Computed values

Q: What does r²SCAN give for the 193Ir Mössbauer resonance in Pt₂IrTi in P4/mmm?
A: The isomer shift (IS) at the Ir site relative to Ir metal is 0.08 mm/s.

Task: estimate the r²SCAN+U+rVV10 shifted to the HSE06 gap result for MnCa₂NaBr₈ in P2/m.
Answer: calculated offset of the absorption onset above the band gap 0.09 eV, direct absorption edge (α = 10 μm⁻¹) 1.52 eV, α at 589 nm (direct transitions only) 6.0 per μm and ideal solar cell efficiency for a 0.5 μm thick absorber with direct absorption only 28.4 %

Task: estimate the r²SCAN+SOC result for AlV₄W in F4̄3m.
Answer: mean atomic volume 14.0 Å³/atom

Q: What does r²SCAN give for RhLuPo in F4̄3m?
A: The average Bader charge of Lu is 1.62 e, the average Bader charge of Rh is -1.20 e and the average Bader charge of Po is -0.42 e.

Q: What does r²SCAN give for MnZnS₂ in R3m?
A: The n-type DOS effective mass is 2.4 m_0, the effective density of states in the conduction band at 300 K is 9.4e+19 cm^-3, the gap to the next-higher conduction band in the same spin channel is 0.07 eV, the effective mass of holes is 1.1 m_0, the hole DOS mass m_dh is 2.1 m_0 and the N_V (300 K) is 7.4e+19 cm^-3.

Task: estimate the r²SCAN+rVV10 result for InHg₂CuS₄ in Pmn2₁.
Answer: formation energy from the elements -0.42 eV atom⁻¹

Task: estimate the r²SCAN result for Al2AmSi2O8 in P-3c1.
Answer: net magnetic moment μ 0.54 μ_B/atom

Q: What does HSE give for C8H12F6N3P in P-1?
A: The calculated energy band gap is 6.10 eV.

Q: What does vdW-DF3-opt1 give for a v_In⁰ center (site 3 of 4) in In₃As₂Sb in Pmm2 (24-atom cell, from the pure elements) (remark: doubtful: it includes the strain energy of another functional's geometry)?
A: The defect formation enthalpy ΔH_f is 2.28 eV.

Task: estimate the r²SCAN result for zinc-blende GaAs in F4̄3m (remark: signs depend on the cell's orientation).
Answer: 41 component of the linear electro-optic tensor r -2.31 pm/V

Q: What does r²SCAN give for FeLa₃O₇ in Cmcm?
A: The ΔE_hull is 16 meV/atom, the cohesive energy is 6.27 eV atom⁻¹ and the volumetric mass density is 6.34 g cm⁻³.

Task: estimate the r²SCAN result for chalcopyrite CdGeP2 in I-42d.
Answer: mean atomic volume 22.4 Å³/atom
When it is measured, the volume is 22.15 Å³/atom (diffraction).

Task: estimate the r²SCAN result for Pd₉V₂Hf in I4/mmm.
Answer: average atomic basin volume of hafnium from Bader analysis 12.3 Å³, average atomic basin volume of vanadium from Bader analysis 10.3 Å³ and average atomic basin volume of palladium from Bader analysis 16.4 Å³

Q: What does MS2 give for Ca2PdAu in Fm-3m (+1% biaxial strain in the (110) plane)?
A: The mean atomic volume is 22.9 Å³/atom.

Task: estimate the r²SCAN result for NbHfEuNaO₆ in F4̄3m.
Answer: magnitude of the spin contribution to the europium magnetic moment in the presence of SOC 6.76 μB and net spin magnetic moment including spin–orbit interaction 6.97 μB per formula unit

Task: estimate the Boltzmann equation in the hybrid HSE06 result for zincblende MgTe (temperature: 300).
Answer: average κ_L at 300 K (HSE06, BTE) 17.63 W m-1 K-1, κ_L along the lowest-κ direction at 300 K (HSE06, BTE) 17.63 W m-1 K-1, ratio of κ_L along the most conductive direction to that along the least conductive at 300 K (Boltzmann transport, HSE06) 1.00, average phonon linewidth as a percentage of frequency at 300 K from a BTE calculation at the HSE06 level 0.80 % and off-diagonal fraction κ_OD/κ_L at 300 K from phonon Boltzmann transport at the HSE06 level 1.00 %